Simulation summary

NiCu3 (Fm-3m) by r²SCAN (remark: elastically unstable) → elastic constant C11 165 GPa, elastic constant C12 186 GPa, elastic constant C44 128 GPa
CH3CsN2O (P212121) by r²SCAN+rVV10 → hole eff. mass (c direction) 5.5 m_0, hole effective mass along the a axis 7.0 m_0, hole eff. mass (b direction) 11 m_0
Co4PtPd2Ni3 (P4mm) by PBEsol → second-order elastic constant C13 189.1 GPa, second-order elastic constant C33 284.2 GPa, second-order elastic constant C44 135.3 GPa, maximum spin magnetic moment on a single atom 1.865 Bohr magnetons, Voigt-Reuss-Hill Poisson ratio ν_VRH 0.311, polycrystalline longitudinal sound velocity 5.611 km s⁻¹
Fm-3m Pd(110) on P-62m CaP(10-10) by r²SCAN+rVV10 with HSE06 band edges (remark: this method failed a lab check: a barrier's change between two metals on one substrate) → n-type SBH 0.483 eV, p-type SBH 0.544 eV
LaInF6 (Fm-3m), holes by r²SCAN + spin-orbit coupling → thermopower at 300 K for a doping level of 1e+18 cm⁻³ 713 μV K⁻¹, thermopower at 300 K for a doping level of 1e+19 cm⁻³ 515 μV K⁻¹, thermopower at 300 K for a doping level of 1e+20 cm⁻³ 320 μV K⁻¹, thermopower at 300 K for a doping level of 1e+21 cm⁻³ 141 μV K⁻¹
TaCo (Pnma) by r²SCAN → average imaginary part of the interband relative permittivity (800–2500 nm) 39
Lu2OSeF2 (R-3m) by PBEsol → static dielectric constant ε0 16
ZrMoS2Te2 (P-6m2) by rVV10 → ΔEf -0.9 eV atom⁻¹
CaBi6O4(PO4)4 (P-1) by r²SCAN → volume per atom 14 Å³ per atom; vs lab value: volume = 13.41 Å³/atom (293 K, diffraction)
CsKCa2Bi2 (P4mm) by r²SCAN+rVV10 → electron effective mass in the ab plane 0.19 m_0, electron effective mass along c 0.26 m_0
Ag3TaS2Te2 (C2) by r²SCAN (remark: doubtful) → electron effective mass 0.58 m_0
SrBi2B4O10 (P-1), (010) surface, ending in half a plane of O over B, from the bulk band edges by r²SCAN → surface ionization potential 6.2 eV
Ce3IBr7 (P3m1) by r²SCAN+rVV10 → magnetization M 0.4 Bohr magnetons per atom
rocksalt gallium nitride (Fm-3m) by r²SCAN + spin-orbit coupling (remark: The undoped crystal's own electrons and holes change the coefficient by 10 μV/K or more up to 10¹⁸ per cm³ at 900 K, and the second set's often at heavier doping and lower temperature too. Those values hang on the gap, and on giving electrons and holes the same relaxation time. r2SCAN usually makes a gap too narrow. HSE06 gives these bands a gap of 1.90 eV) → 900 K conductivity-to-relaxation-time ratio (undoped) 0.028 ×10¹⁸ per Ω m s
antimony phosphide (C2/m) by r²SCAN+rVV10 → elastic constant C46 0.2 GPa
Li4CoPtO6 (C2) by r²SCAN+U → magnetic transition temperature (MFA) 5.3 K, paramagnetic Curie–Weiss temperature 5.3 K, magnon bandwidth 5.1 meV, spin-wave stiffness constant D 4.4 meV Å², exchange stiffness constant 0.02 pJ/m
MoPt2 (C2/m) by r²SCAN → DOS within ~0.4 eV of EF 0.574 states/eV per atom
Zr2TaRu5Si2 (P4/mbm) by r²SCAN → absorptive part of the interband relative permittivity at 3 eV 25, absorptive part of the interband relative permittivity at 5 eV 16
ordered Hf0.25Zr0.75O2 (I-42m), holes by PBEsol on HSE06 bands + spin-orbit coupling (remark: At their thermal speed the carriers would travel less than 0.5 nm between collisions, so transport in bands, which the calculation assumes, doesn't hold) → 300 K charge-carrier drift mobility parallel to the a-axis 3.9 cm² V⁻¹ s⁻¹, drift mobility along the c axis at 300 K 5.1 cm² V⁻¹ s⁻¹
CsTl2(CO3)2 (P-1) by r²SCAN → spectral reflectance R(λ) at 450 nm 9 %, spectral reflectance R(λ) at 550 nm 9 %, spectral reflectance R(λ) at 633 nm 9 %, spectral reflectance R(λ) at 650 nm 9 %
Na3SmBr6 (R-3) by r²SCAN+rVV10 → bulk/shear modulus ratio 2.13, speed of sound (longitudinal) 2.87 km s⁻¹, transverse speed of sound 1.54 km s⁻¹, average speed of sound 1.72 km s⁻¹, ΘD 163 K, minimum lattice thermal conductivity 0.34 W m-1 K-1
KAgAlF6 (C2) by PBEsol → min. optical phonon freq. at Γ (imag. as negative) 34.10 cm^-1
Na2MnIr2S6 (C2/m) by r²SCAN → principal component of the electric field gradient at the sodium site -0.25 ×10²¹ V/m², Na quadrupolar asymmetry parameter ηQ 0.29, absolute value of the nuclear quadrupole coupling constant of sodium 0.625 MHz, position of the highest-frequency peak in the sodium NQR spectrum 0.317 MHz, principal component of the electric field gradient at the manganese site 2.17 ×10²¹ V/m², Mn quadrupolar asymmetry parameter ηQ 0.86
LiCu3 (Pmm2) by HSE06 (remark: doubtful) → average vF 10.09 10⁵ m/s
Ag2NiVS4 (P-42m) by r²SCAN+U and HSE06 → largest longitudinal component of the piezoelectric stress tensor in any direction 0.04 C m⁻², maximum longitudinal piezoelectric strain coefficient 2.0 pC/N, max. shear d coefficient 4.6 pC/N, hydrostatic charge coefficient dh (absolute value) 0.0 pC/N, longitudinal g_max 37.5 mV m/N, highest electromechanical coupling constant K² (thickness mode) 0.1 %
Pt6Sn2B (C2/m) by r²SCAN → Pt 5d contribution to N(EF) in states per eV per Pt atom 0.23, Sn 5s contribution to N(EF) in states per eV per Sn atom 0.088, Sn 5p contribution to N(EF) in states per eV per Sn atom 0.21, B 2p contribution to N(EF) in states per eV per B atom 0.14
TlAs2O6 (P-31m) by r²SCAN → modulus of rigidity (G) 43.6 GPa, tensile modulus 114 GPa, Poisson ratio 0.31, theoretical density 6.53 g/cc, bulk modulus B 85.5 GPa, universal anisotropy index A^U 3.1
LaSb2O4Br (P4/mmm) by r²SCAN → calculated min. direct gap 2.049 eV
Ni14GaSn (P4/mmm) by r²SCAN → net spin magnetisation including spin-orbit coupling 7.64 μB per formula unit
YNb2Pd9 (P4/mmm) by r²SCAN + spin-orbit coupling → orbital moment μL of Nb for spins parallel to the a axis -0.027 Bohr magnetons
FePt2 (P63/mmc) by r²SCAN → shortest Fe–Pt distance 2.51 Å, NN Pt–Pt separation 2.68 Å
ordered Hf0.5Zr0.5O2 (Pc), Y–Sr defect pair (YHf–SrHf), ordered alloy structure by HSE06 → complex binding energy (isolated defects minus complex) for (Sr_Hf-Y_Hf)^- formed from Sr_Hf^0 + Y_Hf^- 0.18 eV, complex binding energy (isolated defects minus complex) for (Sr_Hf-Y_Hf)^3- formed from Sr_Hf^2- + Y_Hf^- -0.36 eV